Computed values

CoGeRuO6 (P-31c), at 300 K | r2SCAN+U (remark: metallic, and in good metals electrons carry most of the heat; the lattice part leaves out scattering by electrons, so may be too high) | lattice thermal conductivity along the a axis 9.5 W m-1 K-1 | lattice thermal conductivity along [010] 9.5 W m-1 K-1 | phonon thermal conductivity parallel to c 6.8 W m-1 K-1
orthorhombic NbTi2ScO7 (Cmcm) | PBEsol+DMFT | maximum PM-phase persistent d-shell moment 0.137 μ_B | largest unscreened (instantaneous) d-shell local moment 1.501 μ_B
Rb2CuF6 (I4/mmm) | r2SCAN | Rb 4p orbital occupancy per atom 6.0 | centre of gravity of the occupied Rb 4p states with respect to the top of the valence band -7.02 eV | Cu 3d orbital occupancy per atom 8.6 | centre of gravity of the occupied Cu 3d states with respect to the top of the valence band -4.30 eV | F 2p orbital occupancy per atom 5.6 | centre of gravity of the occupied F 2p states with respect to the top of the valence band -2.03 eV
orthorhombic Sc2MnO4 (Cmcm) | r2SCAN+U | shear modulus G 39 GPa | elastic modulus (E) 108 GPa
monoclinic RuFe2Br8 (C2/m) | r2SCAN+U+rVV10 | electron effective mass m* 6.30 m_e
tetragonal Al2Fe4C (I4_1/amd) | r2SCAN | mean Bader charge on iron atoms -0.36 e | mean Bader charge on aluminum atoms 1.42 e | mean Bader charge on carbon atoms -1.40 e
orthorhombic YB2 (yttrium diboride) (Cmcm) | PBEsol | average volume per atom 13.5 Å³/atom; vs expt.: YB2 (P6/mmm): volume = 11.98 Å³/atom (diffraction)
ScZr2Rh (P4mm) | r2SCAN | average volume per atom 20.4 Å³/atom
orthorhombic IrRuLa2Ge4 (Amm2) | r2SCAN | Ir 5d orbital occupancy per atom 8.1 | normalized first moment of the occupied Ir 5d projected density of states about EF -2.90 eV | Ge 4s orbital occupancy per atom 1.4 | normalized first moment of the occupied Ge 4s projected density of states about EF -8.87 eV | Ge 4p orbital occupancy per atom 2.7 | normalized first moment of the occupied Ge 4p projected density of states about EF -3.11 eV
monoclinic OsCu2CsCl8 (C2/m) | r2SCAN+rVV10 | m(Cu) 0.25 μ_B | m(Os) 1.29 μ_B
La2RuAgZn (P21/m) | r2SCAN | real part of the dielectric function at 633 nm -1.7 | ε″(633 nm) 22
tetragonal Pt3CaSi (I4mm) | PBEsol | E_form -0.92 eV per atom
trigonal Sr3Te2S (P-3m1), holes | r2SCAN + SOC | peak relaxation-time-normalized power factor at room temperature 2.8 ×10¹⁰ W/(m K² s) | peak relaxation-time-normalized power factor at 600 K 7.4 ×10¹⁰ W/(m K² s) | peak relaxation-time-normalized power factor at 900 K 14 ×10¹⁰ W/(m K² s)
diamond cubic Si (Fd-3m), Ge on Si's site next to interstitial Co | r2SCAN | pair binding energy for Ge(Si)[0] + Co(i)[+1] → (Ge(Si)-Co(i))[+1] (isolated defects minus complex) -0.02 eV
Li4Y3SbS8 (R-3m) | r2SCAN | r2SCAN Eg w/o SOC 1.89 eV
orthorhombic Hf2Mg2Sc3 (Cmmm) | r2SCAN | E_form 0.04 eV per atom
monoclinic As2Te3 (201) covered by face-centered cubic Pb (100) | r2SCAN+rVV10 with HSE06 band edges (remark: this method failed a lab check: a barrier's change between two metals on one substrate) | electron Schottky barrier 0.02 eV | hole Schottky barrier 0.65 eV
tetragonal Al2VHf (P4/mmm) | r2SCAN | free-carrier plasma frequency 3.51 eV | vF,rms 4.30 ×10⁵ m/s | figure of merit ρ0λ 18.5 ×10⁻¹⁶ Ω m² | lowest plasma frequency ωp 3.27 eV | largest principal value of ωp 3.93 eV | product of bulk resistivity and mean free path (ρ0λ) along the optimal axis 16.7 ×10⁻¹⁶ Ω m²
tetragonal In2Rh2Ba (P4/nmm) | r2SCAN | perceptual lightness L* 81 | a* coordinate in CIELAB color space -2 | colour coordinate b* 6 | colour coordinate C* (CIELAB) 6
orthorhombic LaInO3 (Pnma) | HSE06, with r2SCAN's spin-orbit correction | calculated bandgap of the photodiode absorber 4.31 eV
orthorhombic In2Hf (Cmmm) | r2SCAN | total DOS at the Fermi energy calculated with SOC 0.33 per eV per atom
MnFeSe4 (C2/m) | r2SCAN+rVV10 | magnetization M 0.51 Bohr magnetons per atom
Na2Cu(CO3)2·3H2O (P21/c) | r2SCAN + SOC | orbital magnetic moment of copper with spins along [1 0 −0.54] 0.027 μ_B | m_orb(Cu) for M ∥ b 0.049 μ_B
tetragonal CoZr2 (I4/mcm) | LAK | N(E) within ~0.4 eV of EF 0.985 states/eV per atom
La2Sc2Ga2O (I4/mmm) | r2SCAN | K0 64 GPa
hexagonal SnHgEu (P6_3mc) | r2SCAN | absorptive part ε2 of the interband dielectric function averaged from 800 to 2500 nm 21
Nb0.7Ti0.3O2.35/InGaAs2 | dielectric-dependent PBE0 (remark: a learned potential made the glass; this method failed its lab check) | calculated band gap of the dielectric 5.312 eV
MgZnO2 (Pmc21), O vacancy, site 2a at 0 0.16 0.62 | HSE06 (remark: further charges may be stable) | ε(+2/0) − Ev 2.30 eV | Ec − ε(+2/0) 1.56 eV
monoclinic KBeCmF6 (P2_1/m) | r2SCAN | abs(CQ) for Be 0.086 MHz | highest Be NQR frequency 0.049 MHz
tetragonal CaRbCsH4 (I4mm), sheared by +3% between the [100] and [001] axes | r2SCAN (remark: without LO-TO splitting) | highest-frequency Γ mode without LO–TO splitting 1095 cm^-1
monoclinic ZrTlS2Cl (P2_1/m) | r2SCAN+rVV10 | energy above the convex hull 5 meV atom⁻¹ | atomization energy per atom 4.72 eV per atom | ρ 5.04 g/cm^3 | formation energy with SOC -1.525 eV per atom
orthorhombic Pd3Pt4 (010) surface (Immm), slab thickness = 5.9 Å | HISS (remark: doubtful: it includes the strain energy of another functional's geometry) | specific surface energy 1.86 J/m2